Simulation summary

| Formula | Symmetry | Case | measured | Functional | Result |
|---|---|---|---|---|---|
| Li3Al2 | R-3m | - | - | r2SCAN meta-GGA | interband imaginary permittivity ε″ at 0.5 eV 2.6; interband imaginary permittivity ε″ at 0.75 eV 0.89; interband imaginary permittivity ε″ at 1 eV 0.78; interband imaginary permittivity ε″ at 1.25 eV 1.9; interband imaginary permittivity ε″ at 1.5 eV 6.2; interband imaginary permittivity ε″ at 2 eV 23 |
| fluorite-type lanthanum dihydride | - | - | - | BEEF-vdW | total magnetic moment per atom 0.00 μ_B/atom |
| WFe4Pd | F-43m | - | - | r2SCAN meta-GGA | electronic DOS at the Fermi energy 0.69 per eV per atom |
| Zr₂CuAs₄ | P4̄m2 | -1.5% biaxial strain in the (001) plane | - | HISS | DOS near EF (about ±0.2 eV) 0.141 states/eV per atom; ΔE vs. the undeformed cell 5.927 meV atom⁻¹; ⟨σ∥⟩ (tension positive) -3.671 GPa |
| C₁₅H₁₂ClN₃O | P1̄ | - | - | r2SCAN+rVV10 shifted to the HSE06 gap | lowest photon energy with direct absorption coefficient α_dir ≥ 1 μm⁻¹ 3.91 eV; calculated absorption onset relative to the band gap 0.07 eV; lowest photon energy with direct absorption coefficient α_dir ≥ 10 μm⁻¹ 4.38 eV; direct optical absorption coefficient α at λ = 589 nm 0.00 per μm; photovoltaic efficiency limit of a 0.5 μm film from direct optical transitions 0.1 % |
| SrAuGa | P6̄m2 | - | - | r2SCAN meta-GGA | Fermi-level DOS including spin-orbit effects 0.53 per eV per atom |
| LiGa₃I₄ | I4/mmm | - | - | r2SCAN+rVV10 | E(VB) − E(VB−1) 0.51 eV |
| KAc₄F₁₃ | I4̄ | - | - | r2SCAN meta-GGA | zz component of the K electric-field-gradient tensor in its principal axis system -1.28 ×10²¹ V/m²; quadrupole asymmetry parameter for potassium 0.00; K NQCC (absolute value) 1.87 MHz; highest pure quadrupole resonance frequency of potassium 0.934 MHz; zz component of the Ac electric-field-gradient tensor in its principal axis system 20.5 ×10²¹ V/m²; quadrupole asymmetry parameter for actinium 0.97 |
| InBr3 | C2/m | - | - | r2SCAN+rVV10 | hole eff. mass (4° from [101]) 1.1 m0; b-axis hole effective mass 3.4 m0; hole eff. mass (3° from [101̄]) 4.6 m0 |
| HgSc₂Se₂Te₂ | C2 | -1.5% biaxial strain in the (001) plane | - | r2SCAN0 | calculated smallest valence-to-conduction band gap at the same k-point 2.855 eV |
| ordered ZnSn₀.₅Si₀.₅As₂ | I4̄ | - | - | r2SCAN meta-GGA | E(VB) − E(VB−1) 0.00 eV |
| ordered Mg₀.₂₅Zn₀.₇₅Te | P4̄3m | - | Mg0.25Zn0.75Te (alloy, F-43m): band gap 2.4 eV (UV-vis-NIR transmittance) | HSE06 hybrid DFT | calculated energy band gap 2.26 eV |
| indium selenide bromide | P2₁/c | - | InSeBr (CdCl2 type, R-3m): density 5.11 g/cm³ (experimental density, not X-ray) | r2SCAN+rVV10 | density 5.32 g/cm3; E_compound − E_competing phases -25 meV atom⁻¹; cohesive energy 3.11 eV/atom |
| Bi₂TeO₆ | Cmce | (001) facet, outermost layer half a plane of Bi₂Te, subsurface O, from the bulk band edges | - | HSE06 hybrid DFT | surface ionization energy 5.99 eV |
| Ca3Ni4Sn4 | Immm | - | - | r2SCAN meta-GGA | width of the photon-energy interval showing hyperbolic behaviour 0.00 eV; chroma √(a*² + b*²) 8; CIELAB L* 74; CIELAB a* 2; CIE 1976 colour parameter b* 7; lowest of the three principal plasma energies 2.40 eV |
| PtSi₁₅C₁₆ | I4̄2m | - | - | r2SCAN meta-GGA | G 162 GPa; Young's modulus 391 GPa |
| NaAuS | Cmcm | - | - | r2SCAN meta-GGA | min. optical phonon freq. at Γ (imag. as negative) 38.17 cm⁻¹; orientation-averaged phonon thermal conductivity at room temperature 1.338 W/m·K; average lattice thermal conductivity of the isotopically pure crystal at room temperature 1.341 W/m·K |
| SrCuIn | C2/m | - | - | r2SCAN meta-GGA | unscreened free-carrier plasma energy ħω_p 4.06 eV; smallest eigenvalue of the unscreened plasma frequency tensor 2.82 eV; lowest volume plasmon energy Ep 10.61 eV; quasi-static Q_LSPR (−ε1/ε2) at 633 nm 0.84; opaque-surface solar absorptance α_sol 37 %; luminous transmittance of a 10 nm thick film 39 % |
| Mg₇Sn | I4/mmm | - | - | r2SCAN meta-GGA | real dielectric function ε1(633 nm) -29; imaginary permittivity ε″ at 633 nm 18 |
| AgBiSF2 | Cmcm | - | - | r2SCAN meta-GGA | conduction-band Fröhlich electron–phonon coupling constant 3.63; stabilisation energy of the electron polaron 100 meV; average LO phonon energy 27 meV |
| TiNb₂WC₄ | R3m | - | - | PET-OMAD-S (machine-learned potential) | stiffness matrix element C44 180.3 GPa; Poisson's ratio (Voigt–Reuss–Hill average) 0.278; longitudinal acoustic velocity (polycrystalline average) 7.240 km/s; aggregate shear-wave velocity VS 4.014 km/s; θD from elastic constants 607.3 K |
| Ta₅Tc₄Os | P4/mmm | - | - | r2SCAN meta-GGA | interband imaginary permittivity ε″ at 0.5 eV 37; interband imaginary permittivity ε″ at 0.75 eV 18; interband imaginary permittivity ε″ at 1 eV 14; interband imaginary permittivity ε″ at 1.25 eV 15; interband imaginary permittivity ε″ at 1.5 eV 18; interband imaginary permittivity ε″ at 2 eV 35 |
| C12H14AgN7O3 | C2/c | - | - | r2SCAN+rVV10 | electron occupation of the 2p subshell per nitrogen atom 3.1; DOS-weighted average of E − E_VBM over occupied N 2p states -5.23 eV; electron occupation of the 1s subshell per hydrogen atom 0.7; DOS-weighted average of E − E_VBM over occupied H 1s states -6.20 eV |
| NaFe₂(SO₃)₂(OH)·H₂O | P1̄ | - | - | r2SCAN+U+rVV10 | TCW -43 K |